DFT results

[PBEsol] MgTiRhGa in F-43m: cell volume per atom = 14.7 Å^3/atom
[PET-MAD-S 1.6+D3(BJ) (machine-learned potential)] CaZn₃Se₄ in R3m: cell volume per atom = 25.0 Å^3/atom
[r2SCAN] Sr₃Ca₄Ag in P4/mmm: cell volume per atom = 42.7 Å^3/atom
[r2SCAN] FePtNi₁₀ in C2/m: cell volume per atom = 11.1 Å^3/atom
[r2SCAN] CoAl₀.₂₃₃Zr₀.₇₆₇ in Pm-3m, disordered solid solution: cell volume per atom = 15.4 Å^3/atom
[r2SCAN] LaYSe₄ in C2/m: cell volume per atom = 28.6 Å^3/atom
[MACE-MPA-0 (machine-learned potential)] Ti2Zr2GeSi in P4mm: cell volume per atom = 18.1 Å^3/atom
[PET-OMAD-S+D3(BJ) (machine-learned potential)] KHS in Pmm2: cell volume per atom = 18.9 Å^3/atom
[EAM (force field)] Ti₂CoAl₃ in R-3m, at p = 8 GPa (remark: doubtful: it relaxed to a cell whose proportions differ from the given one's by over 8%): cell volume per atom = 14.8 Å^3/atom
[r2SCAN] ordered In₀.₃₇₅Ga₀.₆₂₅As in R3m: cell volume per atom = 24.9 Å^3/atom
[r2SCAN] MgZn₂S₃ in Cmc2₁: cell volume per atom = 20.6 Å^3/atom
[PBEsol] Cu₂CdHfSe₄ in Fmm2: cell volume per atom = 23.8 Å^3/atom
[HISS+SOC] ZrAuGa in P63/mmc: cell volume per atom = 18.0 Å^3/atom
[r2SCAN+rVV10] Hf₂Pd in I4/mmm: cell volume per atom = 19.0 Å^3/atom; vs measured: volume = 19.48 Å³/atom (diffraction)
[PBEsol+D3] MgCdSeTe in R3m: cell volume per atom = 29.7 Å^3/atom
[r2SCAN] Ho₃Co₂Zn₄ in C2/m: cell volume per atom = 18.6 Å^3/atom